Calculated properties

Crystal, Space group, Functional, Remark, Formation energy [eV per atom], experiment
trigonal Sr₅Nb₄O₁₅, P-3c1, r2SCAN meta-GGA, -, -3.21, -
tetragonal Ca₄CdTe₅, I4/mmm, optB88-vdW, doubtful: it includes the strain energy of another functional's geometry, -1.50, -
BaGdCuTeSe2, Cmcm, r2SCAN+rVV10, -, -1.68, -
C14 ZrAl2, P63/mmc, r2SCANh, -, -0.64, formation enthalpy -162 kJ/mol (Knudsen effusion)
tetragonal Zr₂FeNiIr₂Al₂, P-4m2, r2SCAN meta-GGA, -, -0.74, -
triclinic Bi₂SnO₄, P-1, r2SCAN+rVV10, -, -1.43, -
monoclinic TlLaW₂O₈, C2/m, r2SCAN meta-GGA, -, -2.59, -
monoclinic Cs₂CaPaSe₄, P2/m, r2SCAN+rVV10, -, -1.82, -
monoclinic La₃Pd₄Al₂, C2/m, r2SCAN meta-GGA, -, -0.85, -
rhombohedral LaScPd₂, R-3m, r2SCAN meta-GGA, -, -0.80, -
orthorhombic iridium(III) sulfide, Pbcn, B3LYP, -, -0.51, "formation enthalpy -234 kJ/mol, or -0.485 eV/atom"
monoclinic La₂Ru₂Al, C2/c, DFT-LDA, doubtful: it includes the strain energy of another functional's geometry, -0.34, -
double perovskite Sr2AlTaO6, Fm-3m, r2SCAN meta-GGA, -, -3.38, -
orthorhombic YNiSi₃, Cmmm, B3LYP, -, -0.58, -
tetragonal Bi₆O₆TeBr₄, I4/mmm, HSE06 hybrid DFT, -, -1.02, -
hexagonal Hf₄C₂AsS, P-6m2, DFT (PBEsol), -, -1.24, -
monoclinic Cd₂AsSe₄F, P2₁/m, r2SCAN+rVV10, -, -0.69, -
tetragonal PdAuAgCu, I-4m2, PET-OMat-S (machine-learned potential), -, -0.08, -
tetragonal Ti₄Pd₁₅Au, P4/mmm, r2SCAN meta-GGA, -, -0.57, -
trigonal yttrium oxycyanamide, P-3m1, r2SCAN+rVV10, -, -2.44, -
leningradite PbCu₃V₂O₈Cl₂, -, r2SCAN+U, -, -1.60, -
cubic CoMn₇, Fm-3m, r2SCAN+rVV10, not the ground state; doubtful, 0.42, -
rhombohedral Cu₆MgS₆, R-3m, r2SCAN meta-GGA, -, -0.47, -
tetragonal YSbOS₂, P4/nmm, rev-vdW-DF2, -, -1.82, -